{"formula": "Ce4Tm11S22 (cerium thulium sulfide)", "sg": "C2/m", "xc": "r2SCAN", "mean Bader basin volume (Ce) [Å³]": 19.9, "mean Bader basin volume (Tm) [Å³]": 14.5, "mean Bader basin volume (S) [Å³]": 28.2}
{"formula": "pyrochlore praseodymium ruthenate", "case": "V_Ru^0, ruthenium-rich environment", "xc": "r2SCAN", "unrelaxed formation energy [eV]": 6.56}
{"formula": "C16H14IN3O2", "sg": "P1", "xc": "r2SCAN+rVV10", "electron density of states mass [m_e]": 13, "effective density of conduction states at 300 K [per cm³]": 1.2e+21, "distance to the next conduction band [eV]": 0.14, "hole mass [m_e]": 7.9, "hole density of states mass [m_e]": 7.0, "effective density of valence states at 300 K [per cm³]": 4.7e+20}
{"formula": "GaO", "sg": "I4/mmm", "xc": "LMBJ", "calculated band gap [eV]": 3.38}
{"formula": "Li2RhO3 (lithium rhodate(IV))", "sg": "Immm", "xc": "MACE-MPA-0 (machine-learned potential)", "formation energy [eV per atom]": -1.50}
{"formula": "Ca3AlAs3", "sg": "Pnma", "case": "at 600 K", "xc": "r2SCAN", "lattice thermal conductivity (a) [W/(m K)]": 1.0, "lattice thermal conductivity (b) [W/(m K)]": 1.9, "lattice thermal conductivity (c) [W/(m K)]": 0.87}
{"formula": "Sc2Te3", "sg": "Fddd", "case": "at 600 K", "xc": "r2SCAN+rVV10", "frequency below which heat is carried in 100 nm grains (50%) [cm-1]": 40, "frequency below which heat is carried in 100 nm grains (90%) [cm-1]": 110}
{"formula": "ZnInGaO4 (indium gallium zinc oxide)", "sg": "R3m", "case": "H_O, crystallographic site 3a located at 0, 0, 0.36", "xc": "HSE06", "remark": "further charges may be stable", "transition level above valence band (+1/0) [eV]": 3.00, "transition level below conduction band (+1/0) [eV]": 0.03}
{"formula": "NiGa2Se4", "sg": "P1", "xc": "r2SCAN", "bulk over shear modulus": 2.24, "longitudinal sound speed [km/s]": 3.63, "transverse sound speed [km/s]": 1.92, "mean sound speed [km/s]": 2.14, "Debye temperature [K]": 222, "minimum lattice thermal conductivity [W/(m K)]": 0.50}
{"formula": "V2Co3Pt3", "sg": "Pmmm", "xc": "r2SCAN", "sizes of spin moments (with spin-orbit coupling, V) [μB]": 1.67, "net spin moment (with spin-orbit coupling) [μB per formula unit]": 0.85}
{"formula": "cubic spinel zinc gallate", "xc": "WC", "remark": "doubtful: it includes the strain energy of another functional's geometry", "formation energy [eV per atom]": -1.85}
{"formula": "ordered Mg0.5Cd0.5S", "sg": "Pmc2_1", "case": "(110) slab, slab thickness = 14.1 Å", "xc": "HISS+SOC", "surface electron affinity [eV]": 3.50}
{"formula": "Y-Fe-Co compound YFeCo", "sg": "Imma", "xc": "r2SCAN", "site moments (Y) [μB]": -0.40, "site moments (Fe) [μB]": 2.71, "site moments (Co) [μB]": 1.60}
{"formula": "orthorhombic Cu2BaSe2", "case": "V_Cu, 4c site (0.06, 0.25, 0.89)", "xc": "HSE06", "transition level above valence band (0/-1) [eV]": 0.03, "transition level below conduction band (0/-1) [eV]": 1.66}
{"formula": "Y3In4Ge (yttrium indium germanide)", "sg": "I4/mcm", "xc": "r2SCAN", "reflectance (450 nm) [%]": 53, "reflectance (550 nm) [%]": 52, "reflectance (633 nm) [%]": 56, "reflectance (650 nm) [%]": 56}
{"formula": "Th-Hg compound ThHg2", "sg": "P6_3/mmc", "xc": "PBEsol+SOC", "superconducting temperature at other mu star (0.10) [K]": 0.00, "superconducting temperature at other mu star (0.16) [K]": 0.00}
{"formula": "Er2TeSe2", "sg": "Immm", "xc": "r2SCAN+rVV10", "nearest neighbours (Er–Se) [Å]": 2.80, "nearest neighbours (Er–Te) [Å]": 3.02}
{"formula": "Zn5TeSe4", "sg": "I-4m2", "xc": "r2SCAN", "largest longitudinal e [C/m²]": 0.04, "largest longitudinal d [pC/N]": 0.4, "largest shear d [pC/N]": 0.9, "size of hydrostatic d [pC/N]": 0.0, "largest longitudinal g [mV m/N]": 5.2, "largest thickness coupling k2 [%]": 0.0}
{"formula": "Ba2CuMn2F14 (barium copper manganese fluoride)", "sg": "C2/c", "xc": "r2SCAN+U", "site moments (Cu) [μB]": -0.75, "site moments (Mn) [μB]": 2.46}
{"formula": "TaO2(110)/cubic GeTe(111) interface", "xc": "r2SCAN+rVV10 with HSE06 band edges", "remark": "this method failed a lab check: a barrier's change between two metals on one substrate", "electron barrier [eV]": 0.567, "hole barrier [eV]": -0.286}
{"formula": "Cd2SnO4", "sg": "C2/m", "xc": "LDA", "volume [Å³ per atom]": 12.9, "lab value": "Cd2SnO4 (Pbam): volume = 12.51 Å³/atom (diffraction)"}
{"formula": "Cs3Ag2PuCl8 (cesium silver plutonium chloride)", "sg": "C2/m", "xc": "r2SCAN+rVV10", "distance to the next valence band of its spin [eV]": 0.01, "distance to the valence top of the other spin [eV]": 1.04}
{"formula": "CsRhS2 (cesium rhodium sulfide)", "sg": "R3m", "xc": "HSE06", "lowest optical phonon at the zone centre (negative if imaginary) [cm⁻¹]": 68.63}
{"formula": "Sc2Fe3Co", "sg": "R-3m", "xc": "r2SCAN", "interband ε2 (3 eV)": 15, "interband ε2 (5 eV)": 8.3}
{"formula": "Ba-Cu-Zn compound Ba2Cu3Zn", "sg": "Fmmm", "xc": "r2SCAN", "interband ε2 (0.5 eV)": 30, "interband ε2 (0.75 eV)": 27, "interband ε2 (1 eV)": 29, "interband ε2 (1.25 eV)": 25, "interband ε2 (1.5 eV)": 21, "interband ε2 (2 eV)": 12}
{"formula": "wolframite-type scandium niobate", "xc": "HSE06", "calculated band gap [eV]": 5.13, "lab value": "band gap = 4.8 eV (monoclinic wolframite-type, powder, UV-vis diffuse reflectance)"}
{"formula": "NbSe2IBr", "sg": "P-1", "xc": "r2SCAN+rVV10", "field gradient Vzz (Nb) [×10²¹ V/m²]": 7.39, "field gradient's asymmetry (Nb)": 0.35, "quadrupole coupling size (Nb) [MHz]": 57.2, "highest NQR line (Nb) [MHz]": 9.44, "field gradient Vzz (I) [×10²¹ V/m²]": -39.5, "field gradient's asymmetry (I)": 0.78}
{"formula": "Rb2O2H2SeCl4", "sg": "Cmc21", "xc": "r2SCAN", "non-polar reference's energy above the crystal [meV/atom]": 139}
{"formula": "Zn4MnS5 (zinc manganese sulfide)", "sg": "Cm", "xc": "r2SCAN shifted to the HSE06 gap", "refractive index at 589 nm (at 20° from a)": 2.36, "refractive index at 589 nm (at 26° from c)": 2.37, "refractive index at 589 nm (at 32° from b)": 2.38}
{"formula": "Fm-3m Fe3Al(100) on Pm-3m BaZrO3(100)", "xc": "r2SCAN+rVV10 with HSE06 band edges", "remark": "this method failed a lab check: a barrier's change between two metals on one substrate", "electron barrier [eV]": 1.41, "hole barrier [eV]": 3.27}
{"formula": "ordered Mg0.5Hg0.5Se", "sg": "P3m1", "case": "Co_Mg, growth conditions most conducive to defect formation", "xc": "r2SCAN+rVV10 with HSE06 band edges", "formation energy with Fermi level at valence band top (charge +1) [eV]": 0.51, "formation energy with Fermi level at valence band top (charge 0) [eV]": 0.24, "formation energy with Fermi level at valence band top (charge -1) [eV]": 1.97}
{"formula": "K2Sn2S5 (potassium tin sulfide)", "sg": "C2/c", "xc": "r2SCAN+rVV10 shifted to the HSE06 gap", "refractive index at 589 nm (along b)": 2.43, "refractive index at 589 nm (nearly perpendicular to the bc plane)": 2.43, "refractive index at 589 nm (at 5° from c)": 2.64}